- wurtzite gallium nitride (P63mc, hexagonal), biaxially strained by -2.25% in the (0001) plane: PET-MAD-S 1.6 (machine-learned potential) Tr(κL)/3 at room temperature 254.1 W m⁻¹ K⁻¹, κL perpendicular to c at room temperature 254.7 W m⁻¹ K⁻¹, κL,c(300 K) 253.0 W m⁻¹ K⁻¹, κl,avg (300 K, no isotope scattering) 346.6 W m⁻¹ K⁻¹; vs measured: GaN (P63mc): thermal conductivity = 2 W/(cm K), or 200 W/(m K) (single crystal, 1e+18 carriers per cm³, in the basal plane, 298 K, n-type, laser flash); unstrained GaN (P63mc): thermal conductivity = 210 W/(m K) (300 K), thermal conductivity = 200 W/(m K) (along c)
- zinc-blende gallium phosphide (F-43m, cubic): PET-OMAD-S+D3(BJ) (machine-learned potential) Tr(κL)/3 at room temperature 99.83 W m⁻¹ K⁻¹, κl,avg (300 K, no isotope scattering) 112.4 W m⁻¹ K⁻¹; vs measured: thermal conductivity = 77 W/(m K) (zincblende, 298 K)